First-principles data

crystal & space group & case & functional & m$_{e}$* [m₀] & measured \\
\hline
MgZnTe$_{2}$ & P-4m2 & - & PBE & 0.14 & - \\
Na$_{2}$LiSb & P6$_{3}$mc & - & PBEsol & 0.09 & - \\
AlBNP & P3m1 & -1% uniaxial strain along [11-20] & PBEsol & 0.42 & - \\
CaNbAsSe & P6$_{3}$mc & - & r2SCAN & 0.92 & - \\
CdP$_{2}$ & I4$_{1}$22 & - & r2SCAN+rVV10 & 0.31 & - \\
hexagonal ZnTe & P6$_{3}$mc & under 3 GPa & PBEsol+D3(BJ)+SOC & 0.09 & ZnTe (F-43m) at ambient pressure: electron mass = 0.13 m_e \\
NaCl-type NaH & - & - & revTPSS & 0.48 & - \\
K$_{7}$NaS$_{4}$ & P-43m & - & r2SCAN+D4 & 0.37 & - \\